Calculated properties

crystal & space group & theory & volume [Å³/atom] & observed \\
\hline
C15 HfW₂ & #227 & DFT-HSE06 & 18.2 & volume 18.16 Å³/atom (diffraction) \\
NbOF₂ & #123 & PET-OMat-S (machine-learned potential) & 17.0 & - \\